When WRh2Cu in Pmmm is calculated with HSE06 (remark: without LO-TO splitting), the highest Γ-point phonon frequency is 237 cm⁻¹.
When Ti2MoNi in P4/mmm is calculated with rev-vdW-DF2 (remark: without LO-TO splitting), the highest Γ-point phonon frequency is 307 cm⁻¹.
We ran PBEsol on MgSiO3 in Pbca (remark: without LO-TO splitting) and found that its highest Γ-point phonon frequency is 1121 cm⁻¹. Measurements on it find a highest zone-centre phonon of 1152 cm⁻¹ (60 K, polarised infrared reflectance).
We ran r2SCAN on ScRu2 in P63/mmc (remark: without LO-TO splitting) and found that its highest Γ-point phonon frequency is 303 cm⁻¹.
We ran r2SCAN on olivine-type Mn2SiSe4 (remark: without LO-TO splitting) and found that its highest Γ-point phonon frequency is 443 cm⁻¹.
When hexagonal CdS is calculated with PET-MAD-S 1.6 (machine-learned potential) (remark: without LO-TO splitting), the highest Γ-point phonon frequency is 301 cm⁻¹. Experiment gives CdS (F-43m) a highest zone-centre phonon of 246 cm⁻¹ (film, 4.1 nm, 100 K, in situ resonant Raman).
When BeMn2O8 in P-3m1 is calculated with rVV10 (remark: without LO-TO splitting), the highest Γ-point phonon frequency is 989 cm⁻¹.
We ran PBEsol on Ga2Al2P3Sb in R3m (remark: without LO-TO splitting) and found that its highest Γ-point phonon frequency is 434 cm⁻¹.